Calculated properties

| crystal | symmetry | case | method | remark | result | measured |
|---|---|---|---|---|---|---|
| CaCuSbF | P4/nmm | - | phonons alone in PBEsol, at 300 K | - | electron λ_mfp(300 K) 6.1 nm | - |
| LiSbS2 | Pmn21 | - | HSE06 | - | total magnetic moment per atom 0.00 μ_B/atom | - |
| 2H-WSSe | P63mc | +2% biaxial strain in the (0001) plane, other dimensions held | PET-OMat-S+D3(BJ) (machine-learned potential) | - | frequency of the lowest Γ-point optical mode (negative values denote imaginary frequencies) 21.83 1/cm | - |
| Be2SrGe2 | P4/nmm | - | r2SCAN | - | D_calc 4.88 g/cc; decomposition energy (negative if stable) 59 meV atom⁻¹; cohesive energy of the solid 3.71 eV per atom; electronic density of states at the Fermi level N(E_F) 0.15 per eV per atom | - |
| Pd7Sc4As6 | Im-3m | - | the learned potential PET-MAD, at its own relaxed structure and not DFT's | - | volume from machine-learning force field relaxation without DFT refinement 16.76 Å^3/atom; energy of formation from structural optimisation using only a machine-learning force field -0.881 eV per atom; ML-predicted energy above hull at the ML-relaxed geometry 86 meV atom⁻¹ | - |
| trivanadium heptoxide | P1 | - | r²SCAN+U | - | D_calc 3.78 g/cc; decomposition energy (negative if stable) 81 meV atom⁻¹ | V3O7 (C2/c): density 3.46 g/cm³ (single crystal, macroscopic density) |
| zinc cyanamide | Cmc21 | - | r2SCAN | - | average volume per atom 13.1 Å^3/atom | ZnCN2 (I-42d): volume 13.16 Å³/atom (293 K, diffraction) |
| ruthenium diselenide | Pnnm | - | PET-OMAD-S (machine-learned potential) | - | bulk modulus K 134 GPa | - |
| Hg3Eu | P63/mmc | - | r2SCAN | - | D_calc 12.07 g/cc; cohesive energy of the solid 1.37 eV per atom; electronic density of states at the Fermi level N(E_F) 0.58 per eV per atom | - |
| CsRh2Cd4 | P4/mmm | - | r2SCAN | - | D_calc 6.77 g/cc; decomposition energy (negative if stable) 109 meV atom⁻¹; cohesive energy of the solid 2.32 eV per atom; electronic density of states at the Fermi level N(E_F) 0.45 per eV per atom | - |
| Ir2LaB | Cmcm | - | r2SCAN | - | average volume per atom 16.6 Å^3/atom | - |
| gallium oxybromide | Pca21 | - | r²SCAN+rVV10, averaged at 300 K | - | avg. m_h* 1.789 m0 | - |
| lead fluoroberyllate | I41/a | - | r2SCAN | - | D_calc 6.33 g/cc; decomposition energy (negative if stable) 12 meV atom⁻¹; cohesive energy of the solid 4.74 eV per atom | - |
| CsIn2Bi2 | I4/mmm | - | r²SCAN+rVV10, from the Fermi surface | - | mean plasma frequency 3.45 eV | - |
| Ag2I3Br4 | R-3m | - | r2SCAN | - | optical transmission window width above the lowest-energy plasmon 0.60 eV; photon-energy span of the hyperbolic band 0.37 eV; CIE 1976 a,b chroma 5; L* value 57; redness (a*) 5; yellowness (b*) 1 | - |
| CrFeSr2O6 | Fm-3m | - | r2SCAN | - | D_calc 5.56 g/cc; decomposition energy (negative if stable) 67 meV atom⁻¹; cohesive energy of the solid 5.33 eV per atom; electronic density of states at the Fermi level N(E_F) 0.51 per eV per atom | - |
| Ti2CSn MAX phase | - | ε_[0001] = -1%, uniaxial | PET-OMat-S (machine-learned potential) | - | average volume per atom 15.0 Å^3/atom | - |
| spinel Mn2CaO4 | I41/amd | - | a study of an altermagnet's splitting in HSE06 (with r²SCAN+U's k-mesh correction) | - | HSE06 mean altermagnetic band splitting 0.134 eV | - |
| Ir2TeI4 | P-1 | - | HSE06 | - | calculated minimum direct band gap 1.98 eV | - |
| LaRhI | P-3m1 | - | vdW-DF-cx | - | D_calc 6.59 g/cc; decomposition energy (negative if stable) 31 meV atom⁻¹; electronic density of states at the Fermi level N(E_F) 0.08 per eV per atom | - |
| zinc-blende SiGe | F-43m | -1% biaxial strain in the (001) plane | PBEsol | - | bulk modulus K 86 GPa | - |
| Ge2SSe | Pmc21 | 2D slab, layer count 4 | rev-vdW-DF2 | - | cleavage energy 0.54 J/m² | - |
| TiHfGe | I4/mmm | - | r2SCAN | - | D_calc 9.33 g/cc; decomposition energy (negative if stable) -54 meV atom⁻¹; electronic density of states at the Fermi level N(E_F) 0.51 per eV per atom | - |
| B2 MgLi | - | - | PBEsol | - | average DOS within approximately ±0.2 eV of the Fermi level 0.413 states/eV per atom; ħω_p (directional average) 7.031 eV; orientation-averaged ρλ product 9.741 10⁻¹⁶ Ω m² | - |
| PtSbSe | P213 | - | r2SCAN | - | total magnetic moment per atom 0.00 μ_B/atom | - |
| Mg2SrSb2 | P-3m1 | - | PET-OMAD-S (machine-learned potential) | - | directionally averaged lattice thermal conductivity κ_L at 300 K 5.573 W/m·K; in-plane (⊥ c) lattice thermal conductivity at 300 K 5.579 W/m·K; lattice thermal conductivity κ_L along c at 300 K 5.560 W/m·K; κ_l,avg (300 K, no isotope scattering) 5.645 W/m·K | - |
| Zn(OH)F | P3m1 | - | r²SCAN+rVV10 | - | D_calc 4.45 g/cc; decomposition energy (negative if stable) 41 meV atom⁻¹; cohesive energy of the solid 3.75 eV per atom | - |
| NbCu | P63/mmc | - | PET-OMAD-S (machine-learned potential) | without LO-TO splitting | top zone-centre optical mode 299 1/cm | - |
| CaPbHgO4 | P2/m | - | HSE06 | - | calculated minimum direct band gap 1.69 eV; calculated E_g^SOC 1.38 eV | - |
| 2H-tin disulfide | - | 2D slab, layer count 4 | MACE-MPA-0+D3(BJ) (machine-learned potential) | - | cleavage energy 0.35 J/m² | - |
| AlB2N3 | I-4m2 | +1.6% biaxial strain in (001), no Poisson relaxation | PBE+D3(BJ) | - | m_e* 0.39 m0 | - |
| NaCsF2 | Cmcm | - | r2SCAN | - | average volume per atom 20.6 Å^3/atom | - |